Calculated properties

Compound, Symmetry, System, Method, Remark, Result, expt.
Ba2UO2(PO4)2, "C2/m, #12", -, r²SCAN with spin–orbit coupling, -, spin splitting ΔE_VB 0.00 meV; valence-band linear Rashba/Dresselhaus spin-splitting coefficient 0.00 eV Å; conduction-band spin splitting 0.00 meV; k-linear conduction-band spin-splitting coefficient 0.00 eV Å, -
CsCeI4, "C2/c, #15", -, r²SCAN+U, -, formation energy -1.71 eV/atom, -
polydymite (Ni3S4), -, -, GGA-PBE, -, unit-cell parameter a 9.458 Å, a = 9.476 Å (spinel)
Y2MgNi16, R3m, (10-14) surface, r²SCAN, -, γ_surf 2.12 J/m^2, -
SrCuSi2, "Pnma, #62", -, r²SCAN, -, average Bader charge of Sr 1.34 e; average Bader charge of Cu -0.20 e; average Bader charge of Si -0.57 e, -
SrGeO3, "Pm-3m, #221", -, r²SCAN, -, formation energy -2.44 eV/atom, -
YMg, "P4/nmm, #129", -, r²SCAN, -, PDOS(E_F) of yttrium 4d orbitals per eV per atom of Y 1.22, -
AgInS2(110) [I-42d]/CuBr(110) [F-43m] heterointerface, -, -, r²SCAN+rVV10, not checked against measurements, VBM of AgInS2 relative to CuBr -1.07 eV; CBM of AgInS2 relative to CuBr -1.14 eV, -
Ca8NiCu2, "C2/m, #12", -, r²SCAN+rVV10, -, small-sphere absorption in water over the 400–700 nm range 56 μm²/μm³; small-sphere absorption in water over the 700–1350 nm range 5.6 μm²/μm³, -
ordered YSb0.2P0.8, "Immm, #71", -, LDA, doubtful: it includes the strain energy of another functional's geometry, formation energy -1.58 eV/atom, -
CoHf2N2, I4/mmm, -, r²SCAN, -, B_0 257 GPa, -
Bi3InSe6, R3m, (0001) surface, r²SCAN+rVV10, -, γ_surf 0.15 J/m^2, -
rock-salt MnN, -, dilute Mn-site La (La(Mn)), r²SCAN, -, ΔH_sol at saturation 3.26 eV; solute relaxation volume 20.3 Å³ per solute atom, -
PbZn2(BO3)2, "Pccn, #56", -, r²SCAN, -, average Bader charge of Pb 1.44 e; average Bader charge of Zn 1.36 e; average Bader charge of B 2.41 e; average Bader charge of O -1.50 e, -
half-Heusler CePdBi, -, -, r²SCAN+rVV10 and HSE06, -, high-frequency dielectric constant 17.0; ε_ionic 2.36; refractive index (RI) 4.12; birefringence δ 0.000; sub-gap reflectivity R 0.371; high-frequency polarizability α_∞ 16.0 Å³ per formula unit, -
MnFeIr4Co2, "Pmmm, #47", superlattice with a 1 + 1 repeat, PBEsol+DMFT, -, maximum long-time d-shell magnetic moment in the paramagnetic phase 1.959 μ_B; largest instantaneous d-shell magnetic moment 2.702 μ_B; ratio of the quasiparticle effective mass to the band mass 2.569, -
CuMn5Cl12, "C2/m, #12", -, r²SCAN+U+rVV10, -, V_zz(Cu) -18.0 ×10²¹ V/m²; Cu quadrupolar asymmetry parameter η_Q 0.03; absolute value of eQV_zz/h at the copper nucleus 95.5 MHz; highest Cu NQR frequency 47.8 MHz, -
Ru2NiAl2, "I4mm, #107", uniaxial strain ε = +2.4% along [001], PBEsol+DMFT, -, maximum long-time d-shell magnetic moment in the paramagnetic phase 0.297 μ_B; largest instantaneous d-shell magnetic moment 1.512 μ_B; ratio of the quasiparticle effective mass to the band mass 1.373, -
NiAs-type NiBi, P63/mmc, -, r²SCAN, -, Drude plasma frequency 6.4 eV; r.m.s. band velocity at the Fermi level 0.68 ×10⁶ m/s; ħω_ln 11 meV; root-mean-square phonon energy ħω_2 weighted by electron–phonon coupling 14 meV; electron-phonon coupling constant λ times mean square phonon energy 68 meV²; λ-weighted median phonon energy 12 meV, -
tetrataenite (FeNi), -, under 8 GPa, WC, -, net magnetic moment μ 1.51 Bohr magnetons per atom, "Fe0.5Ni0.5 (alloy, Fm-3m) at ambient pressure: saturation moment per atom 1.65 μB (magnetisation)"
ordered AlAs0.6Sb0.4, "Imm2, #44", -, SCAN, -, formation energy -0.42 eV/atom, -
Gd3NTe3, "Pnma, #62", -, r²SCAN+rVV10, -, formation energy -1.72 eV/atom, -
Sb2Se3, "Pnma, #62", -, HSE06+D3, -, calculated direct band gap 1.36 eV; calculated E_g (with SOC) 1.23 eV; density 6.22 g/cm³; energy above the convex hull of competing phases -53 meV per atom, "smallest direct gap 1.17 eV (orthorhombic, 298 K), band gap 1.2 eV (orthorhombic), density 5.81 g/cm³ (300 K)"
trigonal BaSi2, "P-3m1, #164", -, r²SCAN, -, CIELAB lightness L* 70; a* 0.00; b* coordinate in CIELAB colour space 1; chroma in the CIE L*a*b* colour space 1, -